Calculated properties

## beta-CuI (P6$_3$mc)
PBE0 results
calculated VBM–CBM gap: 3.44 eV
experiment: CuI (F-43m): band gap 3.1 eV (approximate value)

## tetragonal Cs$_2$Pb$_2$Cl$_3$I$_3$ (P$\bar{4}$m2), at 1.5 GPa
GGA-PBE results
calculated VBM–CBM gap: 1.77 eV

## orthorhombic MgCdZn$_2$O$_4$ (Amm2)
GW (G0W0@PBE) results
calculated VBM–CBM gap: 1.74 eV

## cubic BN (F$\bar{4}$3m), -1% biaxial strain in the (110) plane
GFN1-xTB (tight binding) results
calculated VBM–CBM gap: 9.83 eV
experiment: unstrained BN (cubic, F-43m): band gap 6.4 eV

## tetragonal InAl$_2$P$_2$As (I$\bar{4}$m2)
GW (G0W0@PBE) results
calculated VBM–CBM gap: 2.14 eV

## weberite-type Y$_3$TaO$_7$ (C222$_1$)
HSE06@PBE results
calculated VBM–CBM gap: 5.48 eV

## GaAs, +1.5% biaxial strain in the (111) plane
GW (G0W0@PBE) results
calculated VBM–CBM gap: 0.61 eV
experiment: unstrained GaAs (cubic, F-43m): band gap 1.35 eV

## tetragonal LiBGeS$_4$ (I$\bar{4}$)
HSE06@PBE results
calculated VBM–CBM gap: 3.57 eV

## orthorhombic HfTi$_3$O$_8$ (C222), +2.25% uniaxial strain along [100]
LDA results
calculated VBM–CBM gap: 2.16 eV

## LaRu2Si2 (I4/mmm), on the lattice of LaNi2Si2
PW91 results
calculated VBM–CBM gap: 0.00 eV
experiment: unstrained LaRu2Si2 (ThCr2Si2 type, I4/mmm): band gap 0 eV (a metal, no gap)

## tetragonal Zn$_2$BeCrN$_4$ (I$\bar{4}$)
r²SCAN results
calculated VBM–CBM gap: 1.13 eV

## delafossite CuGaO$_2$
r2SCANh results
calculated VBM–CBM gap: 2.19 eV
experiment: band gap 2.55 eV (powder, optical absorption)